Q: What does r2SCAN+rVV10 shifted to the HSE06 gap give for C8H20BNaO4 [P21212, orthorhombic]?
A: The refractive index n along [100] at λ = 589 nm is 1.48, the refractive index nb at 589 nm is 1.48 and the refractive index for 589 nm light polarised parallel to the c-axis is 1.47.

Task: estimate the r²SCAN result for HfZrCoRh [F-43m, cubic].
Answer: shear modulus μ 62.3 GPa, Young's modulus E 165 GPa, Poisson ratio 0.33, calculated density 10.6 g/cm^3, bulk modulus −V(∂P/∂V) 160 GPa and universal anisotropy factor AU 0.00

Q: What does r²SCAN give for Ba3MgGa4 [Pmmn, orthorhombic]?
A: The volume-normalized absorption cross section of a small nanosphere in water (400–700 nm) is 17 μm²/μm³ and the volume-normalized absorption cross section of a small nanosphere in water (700–1350 nm) is 4.0 μm²/μm³.

Task: estimate the WC result for ZrCuGe [I4/mmm].
Answer: density of states within about 0.2 eV of the Fermi energy 0.316 states/eV per atom

Task: estimate the HSE06 + spin-orbit coupling result for In0.3125Ga0.6875As0.5625Sb0.4375/Al0.9375Ga0.0625Sb on Al0.9375Ga0.0625Sb(110) (remark: a layer has next to no gap).
Answer: electron barrier from In0.3125Ga0.6875As0.5625Sb0.4375 into Al0.9375Ga0.0625Sb 1.289 eV, hole barrier from In0.3125Ga0.6875As0.5625Sb0.4375 into Al0.9375Ga0.0625Sb 0.231 eV, theoretical band gap Eg of In0.3125Ga0.6875As0.5625Sb0.4375 -0.020 eV and theoretical band gap Eg of Al0.9375Ga0.0625Sb 1.500 eV

Q: What does r2SCAN+SOC give for Fr4Br3I [Cmmm]?
A: The volume per atom is 54.5 A^3/atom.

Q: What does WC give for Hf2WRu [P4/mmm, tetragonal]?
A: The theoretical E_gap is 0.00 eV.

Q: What does r2SCAN+U give for Li2Fe2NpO6 [C2/m, monoclinic]?
A: The unsigned on-site spin magnetic moment (Fe, w/ SOC) is 3.41 Bohr magnetons and the unsigned on-site spin magnetic moment (Np, w/ SOC) is 1.08 Bohr magnetons.

Q: What does HSE06 give for BeGeAsP [Cc, monoclinic]?
A: The theoretical min. direct gap is 1.71 eV, the calculated density is 4.21 g/cm^3 and the signed distance to the hull of all other phases (positive above) is 4 meV atom⁻¹.

Task: estimate the r²SCAN result for Cu2TeS3 [Cc].
Answer: theoretical min. direct gap 1.11 eV and theoretical Eg^SOC 0.78 eV

Q: What does r2SCAN + spin-orbit coupling give for HfTi2Fe9 [R-3m, rhombohedral]?
A: The μ₀M_spin is 1.28 T.

Q: What does r²SCAN give for La2Pt4In3Si [P-4m2, tetragonal]?
A: The volume per atom is 21.8 A^3/atom.

Q: What does HSE06 give for C14H14N4 [P-1, triclinic]?
A: The theoretical min. direct gap is 4.38 eV and the theoretical Eg^SOC is 4.31 eV.

Task: estimate the r²SCAN result for Al2SnO4 [Ama2].
Answer: ratio of bulk modulus to shear modulus 1.84, longitudinal elastic wave velocity (vl) 5.31 km/s, S-wave velocity VS 2.98 km/s, average sound velocity 3.31 km/s, Debye temperature 409 K and minimum lattice contribution to the thermal conductivity 1.1 W m⁻¹ K⁻¹

Q: What does SCAN give for LaYO3 [R-3, rhombohedral] (at 9 GPa)?
A: The volume per atom is 14.9 A^3/atom.

Task: estimate the r2SCAN+rVV10 result for AgRhTe4 [P2/m, monoclinic].
Answer: real permittivity ε′ at 633 nm 2.0 and imaginary part of the dielectric constant at a wavelength of 633 nm 20

As measured, LaPd3 (Pm-3m) has a volume of 18.85 Å³/atom (diffraction).
Q: What does LDA give for L12 LaPd3?
A: The volume per atom is 17.5 A^3/atom.

Q: What does r²SCAN give for NaBa3SbO6 [R-3c, rhombohedral] (at 600 K)?
A: The lattice thermal conductivity is 2.1 W m⁻¹ K⁻¹, the phonon thermal conductivity of the isotopically pure crystal is 2.1 W m⁻¹ K⁻¹, the κ_lat (grain size 100 nm) is 1.7 W m⁻¹ K⁻¹, the phononic thermal diffusivity is 0.86 mm²/s, the isochoric volumetric heat capacity is 2.39 MJ/(m³ K) and the heat-capacity-weighted relative anharmonic linewidth (% of phonon frequency) is 4.8.

Q: What does r2SCAN+rVV10 give for Y3ScC2 [C2/m, monoclinic]?
A: The single-crystal elastic constant C46 is -22.3 GPa.

Q: What does HSE06 give for GaNbV2O8 [Cm, monoclinic] (remark: the magnetic order is undecided)?
A: The maximum local magnetic moment is 0.75 Bohr magnetons, the saturation magnetisation μ_0M_s is 0.16 T and the ferromagnetic stabilization energy relative to the lowest competing magnetic order is 0.0 meV per magnetic atom.

Q: What does r²SCAN give for Zr9S2 [I41/amd, tetragonal]?
A: The 4d-projected electron count per Zr site in the occupied bands is 3.1, the zirconium 4d band centre (filled states only, Fermi level at zero) is -1.34 eV, the 3p-projected electron count per S site in the occupied bands is 4.4 and the sulfur 3p band centre (filled states only, Fermi level at zero) is -5.84 eV.

Task: estimate the r2SCAN+rVV10 result for a WC(11-20) [P-6m2]/MgNb2O6(100) [Pbcn] junction (remark: this method failed a lab check: work of separation).
Answer: work of separation 1.89 J/m2

Q: What does r²SCAN give for WRh6Pt [C2/m]?
A: The theoretical Eg^SOC is 0.00 eV.

Q: What does r²SCAN give for Ti2Cr2AlC3 MAX phase?
A: The d(log moment)/d(log volume) is 1.81 and the bulk modulus −V(∂P/∂V) is 182 GPa.